Calculated properties

Within r²SCAN+SOC, holes in the valence band of orthorhombic P1 Sb1 Sr2 Zn1 (Cmc21) (remark: The undoped crystal's own electrons and holes change the coefficient by 10 μV/K or more up to 10¹⁸ per cm³ at 600 K and up to 10¹⁹ at 900 K, and the second set's often at heavier doping and lower temperature too. Those values hang on the gap, and on giving electrons and holes the same relaxation time. r2SCAN usually makes a gap too narrow. HSE06 gives these bands a gap of 0.62 eV) is found to have a maximum power factor per unit relaxation time (PF/τ) at 300 K of 3.0 ×10¹⁰ W/(m K² s), a maximum power factor per unit relaxation time (PF/τ) at 600 K of 8.0 ×10¹⁰ W/(m K² s) and a maximum power factor per unit relaxation time (PF/τ) at 900 K of 14 ×10¹⁰ W/(m K² s).

orthorhombic Nb1 O6 Rb2 Ta1 (Imm2) was studied in SOGGA, where its electron effective mass m* equals 0.53 m_0.

tetragonal Bi1 In2 Zn1 (P4/mmm) was studied in r²SCAN+rVV10, where its ⟨q_Bader⟩(Zn) equals -0.09 e, its ⟨q_Bader⟩(In) equals 0.12 e and its ⟨q_Bader⟩(Bi) equals -0.16 e.

orthorhombic Ge2 Pt1 Sr1 (Immm) was studied in r²SCAN, where its modulus of rigidity (G) equals 48 GPa and its modulus of elasticity in tension equals 122 GPa.

Within r²SCAN, monoclinic Au2 Cu3 Zn2 (C2/m) is found to have a C46 of -0.1 GPa.

Within B3LYP, orthorhombic Ca1 Mg1 Si1 (Pnma) is found to have a computed energy band gap of 0.9 eV. Experimentally, Ca1 Mg1 Si1 (Pnma) has a band gap of 0.26 eV (photoemission).

Sc4PdInAl2 (R-3m) was studied in r²SCAN, where its electric field gradient V_zz at Pd equals 3.18 ×10²¹ V/m², its (V_xx − V_yy)/V_zz at the Pd site equals 0.00, its Pd quadrupolar coupling constant C_Q (absolute value) equals 50.7 MHz, its max. NQR freq. (Pd) equals 15.2 MHz, its electric field gradient V_zz at In equals -2.28 ×10²¹ V/m² and its (V_xx − V_yy)/V_zz at the In site equals 0.00.

monoclinic Mo2 Se1 Te3 (Pm) was studied in r²SCAN+rVV10, where its modulus of rigidity (G) equals 21.6 GPa, its modulus of elasticity in tension equals 54.6 GPa, its Poisson's ratio ν equals 0.27, its mass per unit volume equals 7.18 g/cm3, its bulk modulus under hydrostatic loading equals 25.9 GPa and its elastic anisotropy index Aᵁ equals 5.9.

Within r²SCAN, tetragonal Al1 Ba5 Zn4 (P4/mmm) is found to have a luminous transmittance of a 10 nm thick film of 33 %, a width of the energy range where the principal components of Re ε differ in sign of 0.00 eV and an absorptive part ε_2 of the interband dielectric function averaged from 800 to 2500 nm of 26.

trigonal Al2 N1 P1 (P3m1) (-1% biaxial strain in the (0001) plane) was studied in BLYP, where its total energy per atom referenced to zero strain equals 2.295 meV per atom and its average in-plane normal stress (+ tensile, − compressive) equals -2.065 GPa.

monoclinic Ba1 Ca1 O6 Sr1 Te1 (Cm) was studied in RS-DDH, where its computed smallest direct gap equals 6.239 eV.

Within HSE, triclinic H6 O16 S4 Yb1 (P-1) is found to have a computed energy band gap of 3.0 eV.

BaSrO4 (Pmmm) (1 + 1 superlattice) was studied in RPA@r²SCAN, where its enthalpy of formation equals -2.1 eV per atom.

monoclinic Cs3 Li1 Te6 U2 (C2/m) was studied in r²SCAN+rVV10, where its U 6d PDOS at E_F (states/eV/U atom) equals 0.060, its U 5f PDOS at E_F (states/eV/U atom) equals 0.96, its Te 5s PDOS at E_F (states/eV/Te atom) equals 0.004 and its Te 5p PDOS at E_F (states/eV/Te atom) equals 0.066.

Within r²SCAN+U and HSE06, orthorhombic Ga1 Mn1 O5 Sr2 (Ima2) is found to have a C44 of 67.4 GPa, a C55 of 66.6 GPa and a C66 of 71.2 GPa.

monoclinic Ag1 Au6 Ge1 Sr2 (C2/m) was studied in r²SCAN, where its colour parameter L* equals 84, its CIE a* equals 1, its color parameter b* equals 3 and its C* equals 3.

Within r²SCAN with HSE06 band edges, TaSi2 on Si(001), with segregated Ir (remark: this method failed its lab check) is found to have an electron barrier height of 0.65 eV and a hole barrier height of 0.47 eV.

monoclinic Mg1 O10 P2 V2 (P21/c) (at 300 K) was studied in r²SCAN+U, where its κ_L,a equals 7.9 W/(m K), its lattice thermal conductivity along the b axis equals 5.3 W/(m K) and its lattice thermal conductivity along the c axis equals 4.6 W/(m K).

monoclinic FePO4 was studied in r²SCAN+U, where its enthalpy of formation equals -2.2 eV per atom. When FePO4 (phase not stated) is measured, the formation enthalpy is -299.6 kcal/mol (298 K).

orthorhombic As1 P1 Zn1 (I212121) was studied in r²SCAN, where its lowest zone-centre optic mode frequency (negative when imaginary) equals 84.86 1/cm.

A S-for-P substitution (SP) in trigonal Al1 Ge1 P1 (P3m1) (site 1b at 1/3 2/3 0.08, in the growth that favours it most) was studied in r²SCAN with HSE06 band edges (remark: further charges may be stable), where its ΔE_f(q = +1) with the Fermi energy at the VBM equals 0.05 eV and its ΔE_f(q = 0) with the Fermi energy at the VBM equals 1.30 eV.

Within r²SCAN, rhombohedral Cs2 O12 Th1 U3 (R-3m) is found to have an n-type DOS effective mass of 14 m_0, a conduction-band effective DOS at 300 K of 1.3e+21 per cm³, an energy offset of the second conduction band from the first of 0.02 eV, a hole effective mass of 4.6 m_0, a valence band DOS mass of 4.4 m_0 and an effective density of states at the valence band edge at 300 K of 2.3e+20 per cm³.

triclinic Mn1 Nb1 O4 (P-1) was studied in r²SCAN+U, where its mass per unit volume equals 5.29 g/cm3 and its energy relative to the most stable decomposition products equals 4 meV per atom. Measurements on Mn1 Nb1 O4 (rutile, P42/mnm) find a density of 5.02 g/cm³ (293 K, pycnometry).

Within r²SCAN with HSE06 band edges, Bi on Sc's site in BiSc(BO3)2 (R-3) (in the growth that favours it most) (remark: further charges may be stable) is found to have a ΔE_f(q = 0) with the Fermi energy at the VBM of 0.47 eV.

Holes in NaGe2N3 (Cmc21) was studied in r²SCAN+SOC, where its Seebeck coefficient α for a doping density of 1e+18/cm³ at 900 K equals 849 uV/K, its Seebeck coefficient α for a doping density of 1e+19/cm³ at 900 K equals 650 uV/K, its Seebeck coefficient α for a doping density of 1e+20/cm³ at 900 K equals 452 uV/K and its Seebeck coefficient α for a doping density of 1e+21/cm³ at 900 K equals 254 uV/K.

orthorhombic C1 Ge7 (Amm2) (-0.8% biaxial strain in the (001) plane) was studied in PET-MAD-S 1.6 (machine-learned potential), where its lowest zone-centre optic mode frequency (negative when imaginary) equals 62.98 1/cm.

Within PET-OMat-S (machine-learned potential), monoclinic B8 Co3 Mn5 (Cm) (remark: without LO-TO splitting) is found to have a top zone-centre optical mode of 755 1/cm.

BaCu(SeO3)2 (C2/c) (at 300 K) was studied in r²SCAN, where its median group velocity of heat-carrying phonons along the direction of highest thermal conductivity equals 1.6 km s⁻¹ and its median relaxation time of heat-carrying phonons along the highest-κ direction equals 1.4 ps.

A Sr-for-La substitution (SrLa) in glassy La2O3 (mean over sites) was studied in r²SCAN (remark: the same calculation in HSE06 failed its lab check; a learned potential made the glass), where its (0/-1) charge transition level above the VBM equals 0.10 eV.

Within r²SCAN, orthorhombic Au5 Ni1 Zn6 (Immm) is found to have a D(E_F) of 0.27 per eV per atom.

Within HSE, monoclinic Ca1 Cl6 Ir1 (C2/m) is found to have a computed energy band gap of 1.5 eV.

monoclinic Al1 C4 Eu2 Li1 N8 (C2/c) was studied in r²SCAN shifted to the HSE06 gap, where its computed E_onset − E_g equals 0.04 eV, its photon energy hν at the 10 per micron onset of direct absorption equals 2.71 eV, its absorption coefficient at 589 nm from direct transitions equals 0.00 per μm and its maximum theoretical PV efficiency for a 0.5-micrometer-thick absorber (direct absorption only) equals 15.3 %.